{"formula": "Ti3Nb3Pb2", "sg": "R32", "case": "on the lattice of Ti3Nb3Pt2", "xc": "DFT-r2SCAN", "average DOS within approximately ±0.2 eV of the Fermi level [states/eV per atom]": 1.295}
{"formula": "C10H8CdN6Se2", "sg": "P2_1/c, No. 14", "xc": "r2SCAN+rVV10", "average atomic basin volume of cadmium from Bader analysis [Å3]": 15.9, "average atomic basin volume of carbon from Bader analysis [Å3]": 9.9, "average atomic basin volume of nitrogen from Bader analysis [Å3]": 16.7, "average atomic basin volume of hydrogen from Bader analysis [Å3]": 6.0, "average atomic basin volume of selenium from Bader analysis [Å3]": 35.2}
{"formula": "Bi5S7", "sg": "C2/m", "xc": "r2SCAN+rVV10", "bare intraband plasma frequency ħω_p [eV]": 2.58, "smallest eigenvalue of the unscreened plasma frequency tensor [eV]": 1.21, "lowest plasmon energy [eV]": 1.32, "width Δ(ħω) of the transparency band above the plasmon [eV]": 0.00, "αs (opaque sample) [%]": 60, "daylight transmittance of a 10 nm film [%]": 32}
{"formula": "BaGa2Pt2", "sg": "I4/mmm, No. 139", "xc": "vdW-DF-cx", "calculated band-gap energy [eV]": 0.00}
{"formula": "Ca2N5TaW", "sg": "Cmc2_1, No. 36", "xc": "DFT-r2SCAN", "G-modulus [GPa]": 48.0, "modulus of elasticity [GPa]": 115, "Poisson's ratio ν": 0.19, "crystal density [g/cm3]": 7.09, "bulk modulus of elasticity [GPa]": 51.1, "AU": 3.9}
{"formula": "dipotassium tetrabromopalladate", "sg": "P4/mmm, No. 123", "case": "hole carriers", "xc": "r2SCAN with spin–orbit coupling", "remark": "The undoped crystal's own electrons and holes change the coefficient by 10 μV/K or more up to 10¹⁸ per cm³ at 900 K, and the second set's often at heavier doping and lower temperature too. Those values hang on the gap, and on giving electrons and holes the same relaxation time. r2SCAN usually makes a gap too narrow. HSE06 gives these bands a gap of 2.42 eV", "Seebeck coefficient at 600 K and a carrier concentration of 1e+18 cm⁻³ [μV/K]": 782, "Seebeck coefficient at 600 K and a carrier concentration of 1e+19 cm⁻³ [μV/K]": 583, "Seebeck coefficient at 600 K and a carrier concentration of 1e+20 cm⁻³ [μV/K]": 385, "Seebeck coefficient at 600 K and a carrier concentration of 1e+21 cm⁻³ [μV/K]": 192}
{"formula": "H2Na2Pd", "sg": "I4/mmm, No. 139", "xc": "r2SCAN+rVV10", "crystal density [g/cm3]": 3.71, "energy relative to the most stable decomposition products [meV/atom]": -36, "cohesive energy [eV/atom]": 2.58, "DOS at the Fermi level [per eV per atom]": 0.07}
{"formula": "CaMg2AgSi", "sg": "I4mm", "xc": "DFT-r2SCAN", "calculated band-gap energy [eV]": 0.00}
{"formula": "Ac2InO6Tb", "sg": "P2_1/c, No. 14", "xc": "DFT-r2SCAN", "minimum In–O interatomic distance [Å]": 2.18, "minimum Tb–O interatomic distance [Å]": 2.26, "minimum Ac–O interatomic distance [Å]": 2.48}
{"formula": "film of InGaP2 (100) [P-4m2] [zincblende (110)] on AlInAs2 (112) [P-4m2] [zincblende (110)], lattice match 3", "xc": "r2SCAN+rVV10", "reversible work per unit area to separate the interface into two free surfaces [J/m^2]": 1.76, "smallest atom-to-atom distance between the two slabs [Å]": 2.38, "interface dipole energy [eV]": 0.25}
{"formula": "CdSe2O5", "sg": "C2/c", "xc": "DFT-HSE06", "calculated direct band gap [eV]": 4.71, "bandgap calculated with spin–orbit coupling (SOC) [eV]": 4.59}
{"formula": "BeMgP4Si2", "sg": "I-4, No. 82", "case": "phosphorus monovacancy (VP)", "xc": "DFT-HSE06", "remark": "further charges may be stable", "(1+/3+) transition level above the valence band [eV]": 0.05, "(1+/3+) transition level below the conduction band [eV]": 1.92, "(0/1+) donor level above the valence band [eV]": 0.90, "(0/1+) donor level below the conduction band [eV]": 1.08, "(1-/0) acceptor level above the valence band [eV]": 1.38, "(1-/0) acceptor level below the conduction band [eV]": 0.59}
{"formula": "caesium tetrachloroaluminate", "sg": "Pnma, No. 62", "case": "(100) face, outermost layer Cl, subsurface Cs", "xc": "r2SCAN+rVV10", "energy of filled surface states above the top of the valence band [eV]": 0.28, "direction-averaged surface stress (tensile positive) [N/m]": 0.1}
{"formula": "GaNi9Sr2", "sg": "Cmmm, No. 65", "xc": "DFT-r2SCAN", "elastic constant C44 [GPa]": 55.2, "elastic constant C55 [GPa]": 75.0, "elastic constant C66 [GPa]": 44.8}
{"formula": "Cr3O24Ta8", "sg": "Imm2, No. 44", "xc": "DFT-HSE06", "calculated band-gap energy [eV]": 0.00}
{"formula": "amorphous Ta0.58Nb0.28Hf0.14O2.43", "xc": "r2SCAN with HSE06's shift", "remark": "a learned potential made the glass", "calculated Tauc gap [eV]": 4.339, "index of refraction at 633 nm": 2.115}
{"formula": "Br2ClRh", "sg": "C2/m, No. 12", "xc": "r2SCAN+D3(BJ)-ATM", "directionally averaged hole effective mass (harmonic mean) [m₀]": 2.273, "Γ-point frequency of the computational cell's topmost phonon branch [1/cm]": 301.5}
{"formula": "CdCu2Se2SiTe2", "sg": "C2, No. 5", "xc": "DFT-HSE06", "calculated direct band gap [eV]": 1.32}
{"formula": "dhcp La", "sg": "P63/mmc", "measured": "volume = 37.42 Å³/atom (diffraction)", "xc": "optB86b-vdW", "average volume per atom [Å³ per atom]": 34.9}
{"formula": "Br5Fr2NbSe", "sg": "I4mm, No. 107", "case": "(100) face, thickness t = 11.3 Å", "xc": "DFT-r2SCAN", "surface IP [eV]": 6.29}
{"formula": "Cs3O5Rb3Zn2", "sg": "Cm, No. 8", "xc": "DFT-r2SCAN", "m*h (16° off [101]) [m₀]": 7.9, "b-axis hole effective mass [m₀]": 20, "m*h (17° off [10−1]) [m₀]": 37}
{"formula": "Al2Au2Eu", "sg": "P4/nmm, No. 129", "xc": "DFT-r2SCAN", "Eu 5d partial density of states at the Fermi level per eV per Eu atom": 0.65, "Eu 4f partial density of states at the Fermi level per eV per Eu atom": 1.10, "Au 5d partial density of states at the Fermi level per eV per Au atom": 0.091, "Al 3p partial density of states at the Fermi level per eV per Al atom": 0.48}
{"formula": "AlMo6Si", "sg": "Pm-3, No. 200", "xc": "DFT-r2SCAN", "elastic constant C11 [GPa]": 482, "elastic constant C12 [GPa]": 134, "elastic constant C44 [GPa]": 119}
{"formula": "amorphous Bi0.61Zr0.31Ba0.08O1.615", "xc": "r2SCAN+rVV10", "remark": "a learned potential made the glass", "mass per unit volume [g/cm3]": 7.126, "modulus of elasticity [GPa]": 55.144, "mean coordination of the cations": 5.496, "average bond length [Å]": 2.272, "energy of formation from the elements [eV/atom]": -2.231}